With r²SCAN+rVV10, we obtain for orthorhombic ordered BaSe0.5S0.5 [Pmmn, #59] (at a temperature of 300 K) a third- to second-order force ratio F3/F2 in percent at classical thermal displacements of 20, a percentage share of four-phonon interactions in the scattering of heat-conducting phonons of 8 and a 100 × κC/(κP + κC) of 3.
With r²SCAN+rVV10, we obtain for Cs3Ca2NpSe6 [C2/m] an average volume per atom of 33 Å³ per atom.
With DFT-r2SCAN, we obtain for monoclinic Y4GaSeS2 [P2/m, #10] (remark: metallic, and in good metals electrons carry most of the heat) a B/G ratio of 1.66, a P-wave velocity VP of 5.28 km s⁻¹, a speed of sound (transverse waves) of 3.05 km s⁻¹, a vm of 3.39 km s⁻¹, a TD of 354 K and a glass limit of κ_lat of 0.78 W/mK.
With r²SCAN+rVV10, we obtain for cubic Mg2Ge (110)/cubic Li2S (110), coincidence cell 3 a W_sep of 0.635 J/m^2, a minimum atom–atom distance between film and substrate of 2.51 Å and an interface dipole Δ of 0.711 eV.
With HISS, we obtain for tetragonal La3Au2 [P4/mbm, #127] a calculated band gap Eg of 0.0 eV.
With r²SCAN + spin-orbit coupling, we obtain for rhombohedral Sn3TeS8 [R-3m, #166] (remark: The undoped crystal's own electrons and holes change the coefficient by 10 μV/K or more up to 10¹⁹ per cm³ at 600 K and up to 10¹⁹ at 900 K, and the second set's often at heavier doping and lower temperature too. Those values, of which some even have their sign reversed, hang on the gap, and on giving electrons and holes the same relaxation time. r2SCAN usually makes a gap too narrow. HSE06 gives these bands a gap of 0.96 eV) a σa/τ (undoped, 300 K) of 0.00012 ×10¹⁸ per Ω m s, a σa/τ (undoped, 600 K) of 0.068 ×10¹⁸ per Ω m s, a σa/τ (undoped, 900 K) of 0.67 ×10¹⁸ per Ω m s, a σc/τ (undoped, 300 K) of 5.6e-05 ×10¹⁸ per Ω m s, a σc/τ (undoped, 600 K) of 0.032 ×10¹⁸ per Ω m s and a σc/τ (undoped, 900 K) of 0.32 ×10¹⁸ per Ω m s.
With DFT-r2SCAN, we obtain for tetragonal YCuAsO [P4/nmm, #129] (wavelength: 1064, thickness: 10) a minimum ħω_p over polarizations of 1.48 eV, a principal plasma energy ratio ħω_p,mid/ħω_p,max of 1, a transparency bandwidth above the lowest plasmon energy of 0.42 eV, a R at 1064 nm of 63 %, a localised surface plasmon Q factor (−ε1/ε2) for 1064 nm light of 1.90 and a CIELAB lightness of 52.
With r²SCAN+rVV10, we obtain for delta-caesium lead triiodide a G of 7.8 GPa, a Young's modulus of 20.1 GPa, a transverse contraction ratio of 0.29, a volumetric mass density of 5.39 g/cm³, a bulk modulus of 15.9 GPa and an elastic anisotropy (universal index) of 0.59. Measurements on it find a bulk modulus of 14 GPa (powder, synchrotron XRD in a diamond anvil cell).
Calculations on monoclinic Ti5O [C2/c, #15] with DFT-r2SCAN yield a ħω_p of 2.02 eV, a root mean square (RMS) electron velocity on the Fermi surface of 1.91 ×10⁵ m/s, a ρ·λ of 24.8 ×10⁻¹⁶ Ω m², a smallest principal plasma frequency of 1.58 eV, a maximum plasma frequency of 2.56 eV and a ρλ product along the best axis of 16.5 ×10⁻¹⁶ Ω m².
With DFT-r2SCAN, we obtain for orthorhombic V3GaN [Cmcm, #63] a ħω_p of 2.11 eV, a root mean square (RMS) electron velocity on the Fermi surface of 2.06 ×10⁵ m/s, a ρ·λ of 24.9 ×10⁻¹⁶ Ω m², a smallest principal plasma frequency of 1.72 eV, a maximum plasma frequency of 2.41 eV and a ρλ product along the best axis of 19.7 ×10⁻¹⁶ Ω m².
With DFT-r2SCAN, we obtain for a (100)-oriented cubic Li3YMg4 surface [Im-3m, #229] a surface energy γ of 0.6 J/m^2.
Calculations on hexagonal YbNiAl [P-62m, #189] with DFT-r2SCAN yield an electron–phonon coupling constant λ of 0.34, a relative contribution of the three lowest phonon branches to λ of 17 %, a superconducting transition temperature of 0.00 K, an anisotropic superconducting transition temperature of 0.14 K, a γ (with electron-phonon mass enhancement) of 12 mJ/(K² mol of formula units) and a total DOS at the Fermi level (both spins) of 1.23 per eV per atom.
Calculations on tetragonal Sn2TiO4 [P42/mbc, #135] (+1.5% isotropic strain within the (001) plane) with DFT-r2SCAN yield a unit cell dimension a of 8.669 Å, a lattice constant c of 5.901 Å, a volumetric mass density of 5.231 g/cm³, an average nearest-neighbor distance of 2.019 Å, a distance from oxygen to the closest atom in its first coordination shell of 1.983 Å and a maximum first-shell O–neighbour separation r_max of 2.229 Å. In experiments on unstrained Sn2TiO4 (P42/mbc), a = 8.492, c = 5.923 Å (X-ray diffraction).
Calculations on orthorhombic Sc6NiPd5 [Immm, #71] with DFT-r2SCAN (remark: metallic, and in good metals electrons carry most of the heat) yield a B/G ratio of 2.90, a P-wave velocity VP of 5.08 km s⁻¹, a speed of sound (transverse waves) of 2.47 km s⁻¹, a vm of 2.77 km s⁻¹, a TD of 318 K and a glass limit of κ_lat of 0.83 W/mK.
Calculations on orthorhombic TiNbSn [Cmcm, #63] with DFT-r2SCAN yield a Sn 5p PDOS per atom integrated over occupied states of 3.0 and a barycentre of the filled part of the Sn 5p band referenced to the Fermi energy of -3.24 eV.
Calculations on trigonal SrMg2Bi2 [P-3m1, #164] with DFT-HSE06 yield a calculated minimum vertical gap between the valence and conduction bands of 1.06 eV.